Computed values

At the PBEsol+DMFT level, NiGe$_3$S$_4$ (Pmmm, No. 47) (on the lattice of SnGe3S4) shows a Sommerfeld parameter γ of 27.352 mJ/(mol K²).

At the PBEsol+DMFT level, TiTaCo$_3$Ni (R3m, No. 160) shows a Sommerfeld parameter γ of 31.740 mJ/(mol K²).

According to PBEsol+DMFT, Ti3Co6Ni2Pt (C2/m) has a Sommerfeld parameter γ of 62.23 mJ/(mol K²).

At the PBEsol+DMFT level, TiAu$_4$ (I4/m, No. 87) shows a Sommerfeld parameter γ of 7.715 mJ/(mol K²).

At the PBEsol+DMFT level, Nb$_2$SnReSe$_8$ (Cm, No. 8) shows a Sommerfeld parameter γ of 13.96 mJ/(mol K²).

According to PBEsol+DMFT, TiNiSi (P6$_3$mc, No. 186) has a Sommerfeld parameter γ of 2.565 mJ/(mol K²).

According to PBEsol+DMFT, Ru$_2$IrCo$_3$Ni$_2$ (Pmmm, No. 47) (-1.5% biaxial strain in the (001) plane) has a Sommerfeld parameter γ of 77.392 mJ/(mol K²).

At the PBEsol+DMFT level, a (001) film of RuIr3Co (about 10 Å thick (on the ordered crystal's own axes), with Ni for the outermost Ir) shows a Sommerfeld parameter γ of 29.170 mJ/(mol K²).

At the PBEsol+DMFT level, γ-molybdenum monocarbide (MoC) (+3% biaxial strain in the (10-10) plane) shows a Sommerfeld parameter γ of 1.142 mJ/(mol K²). Measurements on unstrained MoC (phase not stated) find a Sommerfeld coefficient of 4.4 mJ/(mol K²) (nearly stoichiometric, composition closest to 1:1).

According to PBEsol+DMFT, TaNbMn (Imma) has a Sommerfeld parameter γ of 14.379 mJ/(mol K²).

According to PBEsol+DMFT, NbAu4 (I4/m) has a Sommerfeld parameter γ of 15.075 mJ/(mol K²).

At the PBEsol+DMFT level, Ir$_3$Ni$_2$ (R$\bar{3}$m, No. 166) shows a Sommerfeld parameter γ of 20.875 mJ/(mol K²).

According to PBEsol+DMFT, Ta$_2$RuPt (Cmmm, No. 65) (+0.8% uniaxial strain along [001]) has a Sommerfeld parameter γ of 4.992 mJ/(mol K²).

According to PBEsol+DMFT, LaNb$_2$Si$_2$C (P4/mmm, No. 123) has a Sommerfeld parameter γ of 7.926 mJ/(mol K²).

At the PBEsol+DMFT level, HfNbSnS6 (P-31m) shows a Sommerfeld parameter γ of 8.838 mJ/(mol K²).

According to PBEsol+DMFT, LaNiO3 (Pm-3m) has a Sommerfeld parameter γ of 7.220 mJ/(mol K²). In experiments on LaNiO3 (R-3c), the Sommerfeld coefficient is 11.7 mJ/(mol K²) (on a single crystal).

At the PBEsol+DMFT level, CoNiAgIr (Pmm2, No. 25) (+1% uniaxial strain along [010], other dimensions held) shows a Sommerfeld parameter γ of 67.12 mJ/(mol K²).

According to PBEsol+DMFT, MoAs$_2$ (molybdenum diarsenide) (C2/m, No. 12) (started as C2/m) has a Sommerfeld parameter γ of 2.682 mJ/(mol K²).

At the PBEsol+DMFT level, Zr5TiN6 (P-3m1) shows a Sommerfeld parameter γ of 8.30 mJ/(mol K²).

At the PBEsol+DMFT level, RuNi$_2$Ga (P4/mmm, No. 123) shows a Sommerfeld parameter γ of 20.708 mJ/(mol K²).

At the PBEsol+DMFT level, MgTi$_2$Pd$_3$ (P4/mmm, No. 123) shows a Sommerfeld parameter γ of 18.744 mJ/(mol K²).

At the PBEsol+DMFT level, TiAgAl (P63/mmc) shows a Sommerfeld parameter γ of 10.863 mJ/(mol K²).

At the PBEsol+DMFT level, Co$_2$PtCu$_4$ (P1, No. 1) shows a Sommerfeld parameter γ of 137.62 mJ/(mol K²).

According to PBEsol+DMFT, WPt$_2$Co (Cmcm, No. 63) (at 4 GPa) has a Sommerfeld parameter γ of 15.696 mJ/(mol K²).

According to PBEsol+DMFT, ZrRuC (P$\bar{6}$2m, No. 189) has a Sommerfeld parameter γ of 3.744 mJ/(mol K²).

According to PBEsol+DMFT, TiS$_2$ (titanium(IV) sulfide) (P6$_3$/mmc, No. 194) has a Sommerfeld parameter γ of 0.813 mJ/(mol K²). As measured, TiS2 (P-3m1) has a Sommerfeld coefficient of 0.81 mJ/(mol K²) (metallic, degenerate sample, low-temperature heat capacity).

At the PBEsol+DMFT level, TaTiMn4 (F-43m) shows a Sommerfeld parameter γ of 39.474 mJ/(mol K²).

At the PBEsol+DMFT level, ZrTaNbMoS8 (Pmm2) shows a Sommerfeld parameter γ of 24.44 mJ/(mol K²).

At the PBEsol+DMFT level, HfTiAu$_2$ (C2/m, No. 12) (+3.6% uniaxial strain along [100]) shows a Sommerfeld parameter γ of 26.256 mJ/(mol K²).

According to PBEsol+DMFT, Nb3W (Pm-3n) has a Sommerfeld parameter γ of 13.924 mJ/(mol K²).

According to PBEsol+DMFT, AlCo$_2$Ni (P4/mmm, No. 123) has a Sommerfeld parameter γ of 40.84 mJ/(mol K²).

At the PBEsol+DMFT level, MoIrCo$_6$ (P4/mmm, No. 123) shows a Sommerfeld parameter γ of 58.400 mJ/(mol K²).